First-principles data

K2TiO3 (Cmcm); r2SCAN; bulk modulus: 62 GPa
YAuGa (P6_3/mmc); PBEsol; bulk modulus: 98 GPa
Li2ReAl (P4/nmm); r2SCAN; bulk modulus: 48 GPa
V3CrSiB4 (Pmmn); PBE; bulk modulus: 261 GPa
TaV2N3 (P-6m2); PBEsol; bulk modulus: 352 GPa
WC-type ZrS (P-6m2); PBE; bulk modulus: 141 GPa
4H-Ge (P63/mmc); r2SCAN+rVV10; bulk modulus: 74 GPa; vs expt.: Ge (diamond cubic, Fd-3m): bulk modulus 77 GPa
wurtzite HgTe (P6_3mc), on the lattice of CdTe; PBEsol; bulk modulus: 44 GPa; vs expt.: unstrained HgTe (F-43m): bulk modulus 43.7 GPa (single crystal, 290 K, from measured single-crystal stiffnesses)
wurtzite BP, -1.2% biaxial strain in the (11-20) plane; PBEsol; bulk modulus: 184 GPa; vs expt.: unstrained BP (zincblende, F-43m): bulk modulus 170 GPa
PdUO4 (I4/mmm); r2SCAN+rVV10; bulk modulus: 151 GPa
Zr2TaC2N (P-3m1); SevenNet-l3i5 (machine-learned potential); bulk modulus: 253 GPa
BaAgSF (P4/nmm); PBEsol; bulk modulus: 62 GPa
KNaH2O2 (Pm); MACE-MPA-0 (machine-learned potential); bulk modulus: 11 GPa
wurtzite ZnS (P63mc), at 16 GPa; PBEsol; bulk modulus: 145 GPa; vs expt.: ZnS (P63mc) at ambient pressure: bulk modulus 80 GPa (energy-dispersive x-ray diffraction in a diamond anvil cell)
LuAg4 (I4/m); r2SCAN; bulk modulus: 98 GPa
monoclinic HfO2; PBEsol (remark: doubtful); bulk modulus: 203 GPa; vs expt.: bulk modulus 195 GPa (X-ray diffraction under pressure)
TiTa2V3 (R-3m); PBE; bulk modulus: 176 GPa
rutile RuO2; PBEsol; bulk modulus: 285 GPa; vs expt.: bulk modulus 270 GPa
LuS (Fm-3m), on the lattice of LaS; PBEsol; bulk modulus: 20 GPa
Eu4BiSbO (I4mm); r2SCAN+rVV10; bulk modulus: 46 GPa
ordered Ga0.25Al0.75As (P-4m2); PBEsol; bulk modulus: 72 GPa
W2Pt4Sb (P4/mmm); r2SCAN; bulk modulus: 197 GPa
TlScO2 (R-3m), no spin; r2SCAN+rVV10; bulk modulus: 117 GPa
Hf2Nb2Si3Ge (Pm); SevenNet-l3i5 (machine-learned potential); bulk modulus: 154 GPa
Ag4BrCl3 (Pm-3m); GFN1-xTB (tight binding); bulk modulus: 58 GPa
ordered CdS0.5Te0.5 (P3m1); PET-OMAD-S (machine-learned potential); bulk modulus: 47 GPa
Os (P63/mmc); MACE-MPA-0 (machine-learned potential); bulk modulus: 432 GPa; vs expt.: bulk modulus 389 GPa (hcp, powder, 298 K, isothermal, third-order Birch-Murnaghan fit, quasi-hydrostatic, X-ray diffraction)
W5Mo3 (R32); PET-OMat-S (machine-learned potential); bulk modulus: 261 GPa
Ho2ReIrB4 (Pmn2_1); PBE; bulk modulus: 205 GPa
Ru3Ir (P6_3/mmc); r2SCAN; bulk modulus: 353 GPa
argutite (GeO2), -0.75% biaxial strain in the (001) plane; PBEsol; bulk modulus: 244 GPa; vs expt.: unstrained GeO2 (rutile type, P42/mnm): bulk modulus 250 GPa
EuLuAl2O6 (Pmc2_1); r2SCAN; bulk modulus: 210 GPa